First-principles data

With r²SCAN, we obtain for ordered W0.75Mo0.25C [Amm2] an electrical resistivity at 300 K of 12.0 μΩ-cm. Calculations on GaLaTeO6 [P-31c] with HSE06 yield a theoretical bandgap of 5.28 eV. With r²SCAN, we obtain for Sr2PdAg2 intermetallic [C2/m] an average Bader charge of Sr of 1.35 e, an average Bader charge of Pd of -1.01 e and an average Bader charge of Ag of -0.84 e. Calculations on LaAu2Ga2 intermetallic [I4/mmm] with r²SCAN yield a η of the EFG at La of 0.00, a zz component of the Ga electric-field-gradient tensor in its principal axis system of 1.23 ×10²¹ V/m² and a η of the EFG at Ga of 0.00. With r²SCAN, we obtain for Ni3Pt12Zn intermetallic [P4/mmm] a nearest-neighbour Ni–Pt distance of 2.72 angstrom, a minimum Pt–Pt interatomic distance of 2.72 angstrom and a nearest-neighbour Pt–Zn distance of 2.73 angstrom. With G0W0@r2SCAN, we obtain for ZnIn2Ga2As4Te [R3m] an n-type Fermi surface complexity factor N_v*K* from G0W0 of 0.8, a m_e* (G0W0, lightest direction) of 0.04 m_0, a G₀W₀ conduction-band effective mass in the heavy-mass direction of 0.06 m_0, an assured Fermi surface complexity factor for electrons from G0W0 of 0.8 and an assured DOS mass m_d* for electrons from G₀W₀ of 0.04 m_0. With PBEsol, we obtain for α″-Fe8N a λ_ep (minority spin) of 0.58 and a λ_tr (minority spin) of 0.56. Calculations on HfH2P2O6 [P-3] with r2SCAN+rVV10 yield an atomisation energy per atom including spin-orbit effects of 5.56 eV per atom. With r²SCAN, we obtain for lanthanum rhodium silver antimonide (La2Rh4AgSb3) [P-4m2] (remark: metallic, and in good metals electrons carry most of the heat) a Pugh's ductility index (B/G) of 3.79, a longitudinal sound velocity of 4.31 km/s, a S-wave velocity V_S of 1.91 km/s, a Debye sound velocity v_D of 2.15 km/s, a θ_Debye of 231 K and a κ_L,min of 0.59 W m-1 K-1. With DD-RSH-CAM, we obtain for P_Cd in chalcopyrite CdGeP2 a (2+/+) defect level above the top of the valence band of 0.19 eV, a (2+/+) defect level below the bottom of the conduction band of 1.52 eV, a (+/0) defect level above the top of the valence band of 0.95 eV, a (+/0) defect level below the bottom of the conduction band of 0.75 eV, a (0/-) defect level above the top of the valence band of 1.16 eV and a (0/-) defect level below the bottom of the conduction band of 0.54 eV. Calculations on lithium neptunium oxide (Li4NpO5) [I4/m] with r²SCAN yield a cell volume per atom of 9.8 A^3/atom. With r2SCAN+rVV10, we obtain for Ba8Sb5Cl [I-4] an average Bader charge of Ba of 1.27 e, an average Bader charge of Sb of -1.86 e and an average Bader charge of Cl of -0.91 e. With r²SCAN, we obtain for ScCuOTe [P4/nmm] a cell volume per atom of 16.9 A^3/atom. Calculations on F_O in La3SbO3 [C2/m] (site 4i at 0.31 0 0.59) with r2SCAN with HSE06 band edges yield a (+/0) defect level above the top of the valence band of 0.59 eV, a (+/0) defect level below the bottom of the conduction band of 0.70 eV, a (0/-) defect level above the top of the valence band of 0.85 eV and a (0/-) defect level below the bottom of the conduction band of 0.45 eV. Calculations on Sr6AlMo3O14 [C2] with r2SCAN+U yield an electron effective mass along [101] of 0.51 m_0. With HSE06, we obtain for lanthanum aluminum titanium oxide (La3Al15Ti5O37) [Cc] a cell volume per atom of 10.4 A^3/atom. When La3Al15Ti5O37 (Cc) is measured, the volume is 9.93 Å³/atom (293 K, diffraction). With r²SCAN, we obtain for V3MnRu4 intermetallic [R-3m] (remark: metallic, and in good metals electrons carry most of the heat) a Pugh's ductility index (B/G) of 2.19, a longitudinal sound velocity of 6.53 km/s, a S-wave velocity V_S of 3.48 km/s, a Debye sound velocity v_D of 3.89 km/s, a θ_Debye of 487 K and a κ_L,min of 1.3 W m-1 K-1. Calculations on a sheet of RuI3 [R-3] (3 layers) with rVV10 yield a cleavage energy of 0.36 J m⁻². With PBEsol, we obtain for lithium magnesium iodide (Li2MgI4) [C2/m] an enthalpy of formation of -1.29 eV per atom. With r2SCAN+U, we obtain for calcium iron tantalum oxide (Ca2FeTa2O8) [C2/c] a Weiss temperature of 3.4 K. With r2SCAN with HSE06 band edges, we obtain for v_O in stibiocolumbite (NbSbO4) (site 4a at 0.08 0.7 0.44) (remark: further charges may be stable) a (2+/0) defect level above the top of the valence band of 2.95 eV and a (2+/0) defect level below the bottom of the conduction band of 0.78 eV. With r²SCAN, we obtain for niobium carbide (Nb2C) [P-3m1] an enthalpy of formation of -0.58 eV per atom. In experiments on Nb2C (α, orthorhombic), the formation enthalpy is -191.5 kJ/mol. Calculations on C15 Co2Yb with r²SCAN yield an average Bader charge of Yb of 1.21 e and an average Bader charge of Co of -0.61 e. With HSE06, we obtain for PrAsS [Pnma] a thermopower of the undoped material at 600 K assuming DOS-proportional scattering of -18 μV/K and a thermopower of the undoped material at 900 K assuming DOS-proportional scattering of -4 μV/K.